Q: What does r2SCAN+U give for CaLa9Cr5Ti5O30 [P1]?
A: The net spin moment is 0.02 Bohr magnetons per atom.

Task: estimate the r²SCAN result for Pt2 Si1 Yb1 [Pnma, orthorhombic].
Answer: 450 nm reflectance 47 %, 550 nm reflectance 49 %, 633 nm reflectance 50 % and 650 nm reflectance 50 %

Q: What does r²SCAN give for Ba2 Mo1 N5 Ta1 [Cmc2₁, orthorhombic] (300 K)?
A: The phonon frequency below which 50% of the heat is carried is 53 cm^-1 and the phonon frequency below which 90% of the heat is carried is 175 cm^-1.

Q: What does optB86b-vdW give for Ag2 Ge1 S3 [Cc, monoclinic] (biaxial ε_∥ = +1.5%, (001) plane)?
A: The computed energy band gap is 0.31 eV.
Measurements on Ag2 Ge1 S3 (Cmc21) find an optical gap of 2.04 eV (extrapolated as for an indirect gap, at an unstated temperature, by diffuse reflectance, on a polycrystalline sample).